formula & space group & system & method & calculated band gap E$_{g}$ [eV] & experiment \\
\hline
C$_{10}$H$_{12}$Ag$_{2}$N$_{2}$O$_{6}$S$_{8}$ & P2$_{1}$/c & - & DFT-HSE06 & 2.50 & - \\
MnH10As4O16 & P-1 & - & r2SCAN+U+rVV10 & 2.70 & - \\
Co$_{5}$Ga$_{2}$Mn & R$\bar{3}$m & - & DFT-r2SCAN & 0.00 & - \\
As$_{2}$Ba$_{6}$BiP & P2$_{1}$/c & - & r2SCAN+rVV10 & 0.94 & - \\
LiInS2 & P-3m1 & - & WC & 1.76 & LiInS2 (orthorhombic wurtzite-type (beta-NaFeO2 type), Pna21): band gap = 3.57 eV (single crystal, 300 K, optical absorption edge) \\
AmKNaO$_{5}$Ta & P4/nmm & - & DFT-HSE06 & 3.65 & - \\
FeGa$_{4}$IrSc$_{2}$ & Amm2 & - & DFT-r2SCAN & 0.00 & - \\
CsPbI3 & Cmcm & +1.6% biaxial strain in the (001) plane & DFT-HSE06 & 3.06 & - \\
Ti2CN4 & P-3m1 & on the lattice of Hf2CN4 & DFT-HSE06 & 1.51 & - \\
MoSiO2 & P3m1 & - & DFT-r2SCAN & 0.00 & - \\
NSb$_{2}$Sr$_{6}$ & P2$_{1}$/c & - & r2SCAN+rVV10 & 0.00 & - \\
WMoRuNi & P-1 & - & r2SCAN+rVV10 & 0.00 & - \\
AgF$_{5}$MoO & P$\bar{1}$ & - & DFT-HSE06 & 2.81 & - \\
CrH$_{6}$NaRb$_{2}$ & Fm$\bar{3}$m & - & DFT-HSE06 & 4.54 & - \\
Hf3ZrS8 & R-3m & +1.2% uniaxial strain along [1-100] & DFT (LDA) & 0.87 & - \\
MoSe$_{8}$Ta$_{3}$ & Imm2 & - & rev-vdW-DF2 & 0.00 & - \\